- CaNi4P3 (P4/mmm): r²SCAN mean atomic volume 13.2 A^3/atom
- KNaCeCl6 (P-31c): r²SCAN+rVV10 mean atomic volume 30.6 A^3/atom
- HfNb3Co8Ru4 (Pm-3m): SevenNet-l3i5 (machine-learned potential) mean atomic volume 13.4 A^3/atom
- Ta3Ru4Zn (R-3m): GGA-PBEsol mean atomic volume 14.9 A^3/atom
- KNaHgTe2 (I-4m2): r²SCAN+rVV10 mean atomic volume 32.6 A^3/atom
- Cs2PbSn2S4 (C2/m): r²SCAN+rVV10 mean atomic volume 31.1 A^3/atom
- Pd3TeS3Se2 (Cm): rVV10 mean atomic volume 20.3 A^3/atom
- MgIr3P2 (C2/m): r²SCAN mean atomic volume 15.1 A^3/atom
- Y3IrPtAl2Sn2 (Amm2): r²SCAN mean atomic volume 21.6 A^3/atom
- In1.5Fe0.5O3 (R-3c), randomly mixed alloy: r²SCAN+U mean atomic volume 12.1 A^3/atom
- MgNi2O4 (Cmcm): r²SCAN mean atomic volume 8.8 A^3/atom
- BeCu2GeTe4 (I-4): GGA-PBEsol mean atomic volume 25.0 A^3/atom
- In5GaS8 (I-4): HSE06 mean atomic volume 23.4 A^3/atom
- Bi4Te2S (R-3m): rev-vdW-DF2 mean atomic volume 32.7 A^3/atom
- TaV2Ge2 (P4/mbm), uniaxially strained by +2% along [100]: LDA mean atomic volume 14.2 A^3/atom
- ilmenite lithium niobate: TM mean atomic volume 11.0 A^3/atom; vs measured: volume = 11.26 Å³/atom (diffraction)
- BaMnO2Cl (Cmcm): r²SCAN+U mean atomic volume 20.7 A^3/atom
- SrCu2In3 (Cmcm): r²SCAN mean atomic volume 22.3 A^3/atom
- Ba2Mn0.5Zn0.5ReO6 (Fm-3m), randomly mixed alloy: r²SCAN+U mean atomic volume 13.5 A^3/atom
- tin disulfide (R-3m): HSE06+D3(BJ) mean atomic volume 21.8 A^3/atom
- Rb2USb2S6 (C2/m): r²SCAN+rVV10 mean atomic volume 29.6 A^3/atom
- Sn4SeS5 (Pm): rVV10 mean atomic volume 24.6 A^3/atom
- Li2Pb2S3 (C2/m): r²SCAN+rVV10 mean atomic volume 22.3 A^3/atom
- Sc3MnCo8 (R3m): r²SCAN mean atomic volume 13.3 A^3/atom